Q: What does BEEF-vdW give for the (001) surface of Y4CTe2 (space group C2/m) (14.6 Å film)?
A: The density of electronic states g(E) within roughly 0.2 eV on either side of the Fermi level is 0.666 states/eV per atom.

Task: estimate the GGA-PBEsol result for In$_3$B$_2$P$_2$Sb$_3$ (space group R3m, #160).
Answer: density of electronic states g(E) within roughly 0.2 eV on either side of the Fermi level 0.224 states/eV per atom

Task: estimate the GGA-PBEsol result for cubic perovskite NbSrO$_3$ (space group Pm$\bar{3}$m, #221) (P = 15 GPa).
Answer: density of electronic states g(E) within roughly 0.2 eV on either side of the Fermi level 0.213 states/eV per atom

Task: estimate the HSE result for Gd$_2$C (space group R$\bar{3}$m, #166) (uniaxially strained by -1% along [0001]).
Answer: density of electronic states g(E) within roughly 0.2 eV on either side of the Fermi level 0.351 states/eV per atom, electron spin polarization in an energy window around E$_F$ 17.61 %, maximum spin magnetic moment on a single atom 7.179 μ_B, E(ε) − E(0) 0.253 meV atom⁻¹ and uniaxial tensile stress (negative in compression) -0.619 GPa

Task: estimate the rVV10 result for VZrCSi (space group P$\bar{3}$m1, #164).
Answer: density of electronic states g(E) within roughly 0.2 eV on either side of the Fermi level 0.449 states/eV per atom

Q: What does r²SCAN give for La2AlCd (space group P4/mmm)?
A: The density of electronic states g(E) within roughly 0.2 eV on either side of the Fermi level is 0.685 states/eV per atom and the mean carrier speed at the Fermi energy is 3.208 10⁵ m/s.

Task: estimate the r2SCAN+rVV10 result for Hf2Sn (space group Cmmm) (+1% biaxial strain in the (100) plane).
Answer: density of electronic states g(E) within roughly 0.2 eV on either side of the Fermi level 0.617 states/eV per atom, E(ε) − E(0) 1.851 meV atom⁻¹ and half-trace of the in-plane stress tensor (compression negative) 1.360 GPa

Q: What does OFR2 give for a (10-10) film of Cu7Zn2 (about 12 Å thick, with Au for the outermost Cu)?
A: The density of electronic states g(E) within roughly 0.2 eV on either side of the Fermi level is 0.355 states/eV per atom.

Task: estimate the revTPSS result for Pd2AuZn3 (space group P4/mmm) (+1.5% biaxial strain in the (001) plane, other dimensions held).
Answer: density of electronic states g(E) within roughly 0.2 eV on either side of the Fermi level 0.320 states/eV per atom

Q: What does r2SCAN+SOC give for Fe$_5$Si (space group C2/m, #12) (without spin polarization)?
A: The density of electronic states g(E) within roughly 0.2 eV on either side of the Fermi level is 1.500 states/eV per atom and the E − E$_{FM}$ (reference started ferromagnetic) is 713.9 meV per Fe atom.

Task: estimate the HSEsol result for FeSi-type AlPd (biaxially strained by +2% in the (001) plane).
Answer: density of electronic states g(E) within roughly 0.2 eV on either side of the Fermi level 0.210 states/eV per atom, E(ε) − E(0) 10.36 meV atom⁻¹ and half-trace of the in-plane stress tensor (compression negative) 5.637 GPa

Task: estimate the r2SCAN+rVV10 result for Ni3AgSn3 (space group Cm).
Answer: density of electronic states g(E) within roughly 0.2 eV on either side of the Fermi level 0.494 states/eV per atom

Q: What does r2SCAN+SOC give for Ru$_3$CoY$_2$P$_4$ (space group C222, #21) (biaxially strained by +2% in the (001) plane)?
A: The density of electronic states g(E) within roughly 0.2 eV on either side of the Fermi level is 0.500 states/eV per atom.

Task: estimate the HSE result for AlTi$_3$C (space group Pm$\bar{3}$m, #221).
Answer: density of electronic states g(E) within roughly 0.2 eV on either side of the Fermi level 0.425 states/eV per atom

Task: estimate the DFT-LDA result for Ni$_5$Mo (space group P$\bar{6}$2m, #189).
Answer: density of electronic states g(E) within roughly 0.2 eV on either side of the Fermi level 1.148 states/eV per atom

Task: estimate the DFT-LDA result for MgSe$_2$ (space group P6$_3$/mmc, #194) (remark: doubtful: the cell's symmetry or starting geometry may have kept it from a lower structure).
Answer: density of electronic states g(E) within roughly 0.2 eV on either side of the Fermi level 0.570 states/eV per atom and relative total energy (Pa$\bar{3}$ phase taken as zero) 524.6 meV atom⁻¹

Q: What does GGA-PBEsol give for a (1 0 0)-oriented AlCo$_2$U$_2$ surface (space group P4/mbm, #127) (14.0 Å thick)?
A: The density of electronic states g(E) within roughly 0.2 eV on either side of the Fermi level is 1.757 states/eV per atom, the electron spin polarization in an energy window around E$_F$ is 33.74 % and the maximum spin magnetic moment on a single atom is 1.919 μ_B.

Task: estimate the vdW-DF-cx result for NaCl-type InAs.
Answer: density of electronic states g(E) within roughly 0.2 eV on either side of the Fermi level 0.582 states/eV per atom and mean carrier speed at the Fermi energy 8.347 10⁵ m/s

Task: estimate the GGA-PBEsol result for Co6PtPd (space group P4/mmm) (+3.6% uniaxial strain along [110]).
Answer: density of electronic states g(E) within roughly 0.2 eV on either side of the Fermi level 1.170 states/eV per atom, electron spin polarization in an energy window around E$_F$ -71.99 %, maximum spin magnetic moment on a single atom 1.790 μ_B and uniaxial tensile stress (negative in compression) 8.836 GPa

Task: estimate the SOGGA result for Nb$_7$Ge (space group I4/mmm, #139) (uniaxially strained by +1.5% along [110]).
Answer: density of electronic states g(E) within roughly 0.2 eV on either side of the Fermi level 1.146 states/eV per atom

Q: What does r2SCAN+rVV10 give for Sr2Cr3As2O2 (space group I-4m2) (at 8 GPa)?
A: The density of electronic states g(E) within roughly 0.2 eV on either side of the Fermi level is 0.235 states/eV per atom, the electron spin polarization in an energy window around E$_F$ is 3.80 % and the maximum spin magnetic moment on a single atom is 3.202 μ_B.
Experiment gives Sr2Cr3As2O2 (I4/mmm) at ambient pressure an ordered moment of 2.68 μB (for Cr, neutron powder diffraction).

Q: What does r²SCAN give for Sc$_2$SbSe (space group R$\bar{3}$m, #166)?
A: The density of electronic states g(E) within roughly 0.2 eV on either side of the Fermi level is 0.477 states/eV per atom, the mean carrier speed at the Fermi energy is 4.991 10⁵ m/s, the isotropic shear modulus μ (Hill approximation) is 47.28 GPa, the Young's modulus E in the Hill approximation is 117.5 GPa, the second-order elastic constant C$_{11}$ is 132.3 GPa and the second-order elastic constant C$_{12}$ is 38.18 GPa.

Q: What does LDA+SOC give for SnCo (space group Pm$\bar{3}$m, #221) (at the lattice parameters of CoAl)?
A: The density of electronic states g(E) within roughly 0.2 eV on either side of the Fermi level is 0.729 states/eV per atom and the mean carrier speed at the Fermi energy is 4.043 10⁵ m/s.

Task: estimate the HSE result for a (0 0 1)-oriented InAu surface (space group Cmcm, #63) (10.7 Å thick).
Answer: density of electronic states g(E) within roughly 0.2 eV on either side of the Fermi level 0.344 states/eV per atom